Calculated properties

YbCo$_4$P$_{12}$ [Im$\bar{3}$] by r²SCAN -> ΔH$_f$ -0.56 eV/atom
P$_4$Se$_5$ [Pna2$_1$] by r²SCAN+D4 -> volume per atom 27.0 Å^3/atom [measured: volume 26.48 Å³/atom (diffraction)]